Computed values

Ta₂Co₂Al in P4/mbm, tetragonal, (001) biaxial strain, ε∥ = +3%, ε⊥ = 0 | LDA (remark: doubtful: the k-mesh, or the interpolation on it, may be too coarse) | density of states within about 0.2 eV of the Fermi level 0.666 states/eV per atom
BaAg₂In₅ in Immm, orthorhombic | r2SCAN (remark: metallic, and in good metals electrons carry most of the heat) | bulk over shear modulus 2.09 | longitudinal sound speed 3.33 km/s | transverse sound speed 1.80 km/s | mean sound speed 2.01 km/s | Debye temperature 202 K | minimum lattice thermal conductivity 0.44 W/(m K)
Y5Co2Ag in I4/mcm | r2SCAN | resistivity times mean free path along worst axis 39.5 ×10⁻¹⁶ Ω m² | spin polarisation of current 8 %
Y₂Rh₃ZnSi₄ in P-4m2, tetragonal | r2SCAN | width of hyperbolic range 0.00 eV | mean interband ε2 from 800 to 2500 nm 37
Ti2NbCo3 in Amm2, at 10 GPa | PBEsol | volume 12.6 Å³/atom
perovskite YGaO₃ in Pnma, orthorhombic, (100) face, outermost layer 2 O, subsurface Y, from the bulk band edges | HSE06 | surface ionization energy 7.74 eV
CaAuCuGe₂ in I-4m2, tetragonal | PBEsol | lowest optical phonon at the zone centre (negative if imaginary) 24.51 cm⁻¹ | resistivity from phonons at 300 K (in the basal plane) 22.29 μΩ cm | resistivity from phonons at 300 K (along c) 11.67 μΩ cm | electron-phonon coupling constant λ 0.492 | electrons' mean free path at 300 K 7.971 nm
lithium metahafnate in C2/c, monoclinic, neodymium incorporated on the lithium sublattice, Wyckoff 4e, x = 0, y = 0.24, z = 0.25 | HSE06 (remark: 4f levels left out) | transition level above valence band (-1/-2) 5.73 eV | transition level below conduction band (-1/-2) 0.29 eV | transition level above valence band (-2/-3) 5.98 eV | transition level below conduction band (-2/-3) 0.04 eV
BaCd₂SbP in P3m1, trigonal | r2SCAN+rVV10 | quadrupole coupling size (Sb) 28.5 MHz | highest NQR line (Sb) 8.54 MHz | field gradient Vzz (P) -2.28 ×10²¹ V/m² | field gradient's asymmetry (P) 0.00
TlTaSBr₄ in C2, monoclinic | r2SCAN with spin–orbit coupling | r2SCAN gap with the coupling 2.14 eV
Ni₂AlO₄ in Imma, orthorhombic | r2SCAN+U | plasma frequency 1.41 eV | rms Fermi velocity 2.05 ×10⁵ m/s | resistivity times mean free path 54.5 ×10⁻¹⁶ Ω m² | lowest plasma frequency 0.98 eV | highest plasma frequency 1.88 eV | resistivity times mean free path along best axis 36.0 ×10⁻¹⁶ Ω m²
CuNiCoF6 in C2/c | r2SCAN+U | electrons per atom (filled shells, F 2p) 5.7 | band centre from the valence band top (filled shells, F 2p) -4.46 eV
ZnCr(BO₃)₂ in R-3, rhombohedral | HSE06 | calculated least direct gap 2.21 eV
Ir₂AuSi₂ in I4/mmm, tetragonal | PET-OMAD-S (machine-learned potential) | bulk modulus 204 GPa
I-42d SiO2(100) on I4/mmm Ca4Bi2O(001), fit 2 | r2SCAN+rVV10 | shortest distance across 2.04 Å
La₆SnBi₅ in C2/m, monoclinic | r2SCAN+rVV10 | states at the Fermi level per eV per atom of its element (La 5d) 0.28 | states at the Fermi level per eV per atom of its element (La 4f) 0.092 | states at the Fermi level per eV per atom of its element (Sn 5s) 0.002 | states at the Fermi level per eV per atom of its element (Sn 5p) 1.64 | states at the Fermi level per eV per atom of its element (Bi 6s) 0.002 | states at the Fermi level per eV per atom of its element (Bi 6p) 0.38
LaMgFeSnO₆ in Pc, monoclinic | r2SCAN+U | energy above hull 133 meV/atom | density 6.08 g/cm³ | formation energy with spin-orbit coupling -2.508 eV/atom
Ni₉Al₆Si₁₀ in Imm2, orthorhombic | r2SCAN | formation energy -0.50 eV/atom
Sr₂Rh₃Ir₂B₄ in Fmmm, orthorhombic | r2SCAN | volume 14.4 Å³/atom
Tm₃InN in Pm-3m, cubic | r2SCAN | electrons per atom (filled shells, Tm 5d) 1.9 | band centre from the Fermi level (filled shells, Tm 5d) -2.66 eV | electrons per atom (filled shells, In 5s) 1.1 | band centre from the Fermi level (filled shells, In 5s) -6.34 eV | electrons per atom (filled shells, In 5p) 2.6 | band centre from the Fermi level (filled shells, In 5p) -2.15 eV
anilite (Cu₇S₄) | r2SCAN | bulk modulus 90 GPa
Hf₂C in P-3m1, trigonal | r2SCAN | formation energy -0.74 eV/atom
Ca4GdO(BO3)3 in Cm | r2SCANh | lattice constant a 8.065 Å | lattice constant b 15.976 Å | lattice constant c 3.550 Å | cell angle β 101.32 degrees [measured: a = 8.105, b = 16.032, c = 3.56 Å (295 K, powder XRD, on the paper's own axes)]
Ca₂CuAu₃Al₄ in P-4m2, tetragonal | r2SCAN | Young's modulus 65.0 GPa | Poisson ratio 0.38 | density 7.16 g/cm³ | hydrostatic bulk modulus 87.1 GPa
CoPt3 in Pm-3m | vdW-DF-cx | lattice constant a 3.841 Å [measured: a = 3.831 Å (Cu3Au (L1_2) type, ordered at 700 C)]
monolayer PtS₂ stacked on monolayer Mo₀.₅W₀.₅Te₂ | r2SCAN+rVV10 | binding energy 15.96 meV/Å² | spacing 3.605 Å | interface dipole 0.158 eV
Ag₃Au₄ in I4/mmm, tetragonal | r2SCAN | mean Bader charge (Ag) 0.21 e | mean Bader charge (Au) -0.16 e
PtSnS₃ in Pnma, orthorhombic | r2SCAN+rVV10 | bulk modulus 40 GPa
BaAgScS3 in Pnma, Ag vacancy, in the growth that favours it most | r2SCAN with HSE06 band edges (remark: further charges may be stable) | formation energy with Fermi level in mid gap -0.06 eV
CoPt₂Pd in R-3m, rhombohedral, (11-20) face, film thickness 6.8 Å | HSE12 | magnetic moment 0.86 μB/atom
AgAu5Zn3 in P63/mcm | r2SCAN | mean interband ε2 from 800 to 2500 nm 19
In₈GaBi₂ in Immm, orthorhombic | r2SCAN | quadrupole coupling size (Bi) 197 MHz | highest NQR line (Bi) 30.3 MHz